{"compound": "NaCl-type InP", "method": "PET-OMat-S (machine-learned potential)", "atomic volume [Å^3/atom]": 21.2, "measured": "InP (F-43m): volume 25.41 Å³/atom (diffraction)"}